kyanite (Al2SiO5) (P-1): theory against experiment

Density. Calculations give 3.69 g/cm³ with r2SCAN+rVV10, 3.67 g/cm³ with PBE0, 3.636 g/cm³ with PBEsol, 3.534 g/cm³ with PBE, 3.67 g/cm³ with r2SCAN, 3.74 g/cm³ with r2SCAN0 and 3.67 g/cm³ with HSE06. Measurements give 3.6 g/cm³ (kyanite, from specific gravity).

Transverse speed of sound. Calculations give 6.05 km/s with r2SCAN. In the lab it is 5.371 km/s (polycrystal, 97.6% dense, ultrasonic pulse transmission).

Bulk modulus. Calculations give 183.5 GPa with PET-MAD-S 1.6+D3(BJ) (machine-learned potential), 192 GPa with r2SCAN, 205.7 GPa with rigid-ion Morse (force field), 195 GPa with r2SCAN+rVV10, 178.7 GPa with PBEsol and 190 GPa with HSE06. Experiment gives 190 GPa (kyanite, K' = 4), 189 GPa (kyanite, isothermal, Birch-Murnaghan fit with pressure derivative 2.4, poorly constrained, synchrotron powder X-ray diffraction) and 193 GPa (kyanite, K' = 4).

Longitudinal speed of sound. Calculations give 10.1 km/s with r2SCAN. Experiment gives 9.211 km/s (polycrystal, 97.6% dense, ultrasonic pulse transmission).

Lattice thermal conductivity at 300 K. Calculations give 21.16 W/(m K) with Boltzmann equation in PET-MAD, on a structure that the potential relaxed and DFT didn't, by the Boltzmann equation in a learned potential, 23.4 W/(m K) with Boltzmann equation in r2SCAN, 22.06 W/(m K) with Boltzmann equation in the hybrid HSE06, by the Boltzmann equation in HSE06, 25.5 W/(m K) with Boltzmann equation in r2SCAN+rVV10 and 23 W/(m K) with r2SCAN. In the lab it is 14.2 W/(m K) (thermal conductivity, kyanite, polycrystal, 298 K) and 14.1 W/(m K) (thermal conductivity, kyanite, 298 K, mean over directions, natural).

Heat capacity at 300 K. Calculations give 123.2 J/(K mol Al2SiO5) with first-order quasi-harmonic phonons in HSE06 (with r2SCAN's k-mesh correction). In the lab it is 29.24 cal/(mol K) (heat capacity, kyanite, 298 K), 121.8 J/(mol K) (heat capacity, kyanite, 298 K) and 121.71 J/(mol K) (heat capacity, kyanite, 298 K).